First-principles data

Compound  Symmetry  Case  experiment  Theory  Remark  Result
HfTiAsP  P-6m2  -  -  r²SCAN  -  field gradient Vzz (Hf) -6.37 ×10²¹ V/m²; field gradient's asymmetry (Hf) 0.00; quadrupole coupling size (Hf) 519 MHz; highest NQR line (Hf) 111 MHz; field gradient Vzz (Ti) -1.78 ×10²¹ V/m²; field gradient's asymmetry (Ti) 0.00
rock-salt CdS  Fm-3m  P on S's site  -  r²SCAN with HSE06 band edges  -  zero phonon line (hole capture at charge -1) 0.88 eV; relaxation energy (hole capture at charge -1) 0.27 eV; mean phonon energy (hole capture at charge -1) 20 meV; lower bound on the Huang Rhys factor (hole capture at charge -1) 13.7; classical barrier to nonradiative capture (hole capture at charge -1) 0.34 eV; emission peak if radiative (hole capture at charge -1) 0.60 eV
amorphous Zr35Te65 oxide  -  -  -  r²SCAN+rVV10  a learned potential made the glass  density 5.35 g/cm³
GaAs(110) (F-43m) on ZnSiAs2(110) (I-42d)  -  -  -  r²SCAN+rVV10  -  work of separation 1.73 J/m²; shortest distance across 2.38 Å; interface dipole -0.07 eV
Cu2AgZn3  P4/mmm  -  -  r²SCAN  -  states at the Fermi level per eV per atom of its element (Cu 3d) 0.070; states at the Fermi level per eV per atom of its element (Ag 4d) 0.038; states at the Fermi level per eV per atom of its element (Zn 3d) 0.006
YTi2Ga4  I4/mmm, No. 139  Ga hopping between interstitial positions, path: the easiest that leads in all three directions  -  r²SCAN on a learned potential's paths  -  migration barrier in all three directions 0.20 eV
Ba7B4S13  C2/c  -  -  r²SCAN+rVV10  -  energy above hull 0.0 meV/atom; cohesive energy 5.13 eV/atom; density 3.84 g/cm³
ilmenite-type magnesium metagermanate  R-3, No. 148  Cl substitutional on O (Cl_O), at the chemical potential limit most favorable to the defect  -  r²SCAN with HSE06 band edges  further charges may be stable  formation energy with Fermi level at valence band top (charge +1) -0.39 eV; formation energy with Fermi level at valence band top (charge -1) 10.87 eV
cristobalite-like germanium(IV) selenide  I-42d, No. 122  -  GeSe2 (amorphous): optical gap = 2.18 eV (298 K, Tauc gap)  DD-r²SCANH with spin-orbit coupling  -  computed band gap 2.5 eV
ordered In0.25Ga0.75P0.5Sb0.5  Amm2, No. 38  in the unit cell of InGa3P2As2  -  HSE06  -  lowest optical phonon at the zone centre (negative if imaginary) 33.94 cm⁻¹
LaRhPtAl2  P4/nmm  -  -  r²SCAN  -  shear modulus 38.1 GPa; Young's modulus 104 GPa; Poisson ratio 0.36; density 8.53 g/cm³; hydrostatic bulk modulus 125 GPa; universal anisotropy index 0.04
tetragonal potassium tetrahydridoborate  -  -  KBH4 (Fm-3m): refractive index = 1.494  HSE06  -  electronic permittivity 2.25; refractive index 1.50; birefringence 0.006; reflectance below the gap 0.040; electronic polarisability 5.04 Å³ per formula unit
Fe7Ge  I4/mmm, No. 139  -  -  r²SCAN  -  formation energy 0.0 eV/atom
CuAuF4  P-1  (100) surface, ending in half a plane of Cu over F  -  r²SCAN  -  filled surface states above valence top 0.38 eV; tensile surface stress averaged over directions -0.3 N/m
BaTiSi3O9(0001) (P-6c2) on a BaZnO2(10-10) (P3_121) substrate  -  -  -  r²SCAN+rVV10 with HSE06 band edges  -  valence offset (film less substrate) -1.10 eV; conduction offset (film less substrate) -0.01 eV
CaB2O(OH)6·2H2O  P-1  electrons  -  r²SCAN + SOC  -  Seebeck coefficient at 300 K (doping 1e+18 per cm³) -418 μV/K; Seebeck coefficient at 300 K (doping 1e+19 per cm³) -226 μV/K; Seebeck coefficient at 300 K (doping 1e+20 per cm³) -76 μV/K
Co2RhIr9  P4/mmm, No. 123  -  -  r²SCAN  -  states at Fermi level with spin-orbit coupling 0.95 per eV per atom; cohesive energy with spin-orbit coupling 5.99 eV/atom
paramontroseite vanadium(IV) oxide  Pnma, No. 62  -  V2O4 (P21/c): formation enthalpy = -342 kcal/mol, or -2.47 eV/atom (298 K)  HSE06  -  formation energy -2.5 eV/atom
V2FeNi  P4/mmm, No. 123  -  -  r²SCAN  -  states at the Fermi level 1.01 per eV per atom
hexagonal dinickel phosphide  -  -  a = 5.865, c = 3.387 Å (Guinier X-ray powder diffraction)  LDA  -  lattice constant a 5.752 Å; lattice constant c 3.289 Å
a-Se0.42Ge0.36S0.22  -  -  -  r²SCAN+rVV10  a learned potential made the glass  density 3.79 g/cm³
TiTaMoCo  F-43m, No. 216  -  -  r²SCAN  -  nearest neighbours (Ta–Co) 2.69 Å; nearest neighbours (Ti–Mo) 2.69 Å
Ir7Ga  Fm-3m, No. 225  -  -  SevenNet-0 (machine-learned potential)  -  lowest optical phonon at the zone centre (negative if imaginary) 37.68 cm⁻¹
Pd6InGa  P4/mmm  -  -  r²SCAN  -  unscreened plasma energy of free electrons 4.89 eV; plasmonic quality −ε1/ε2 at 633 nm 0.26; sunlight absorbed by an opaque piece 37 %; daylight through a 10 nm film 17 %; width of hyperbolic range 0.00 eV; mean interband ε2 from 800 to 2500 nm 28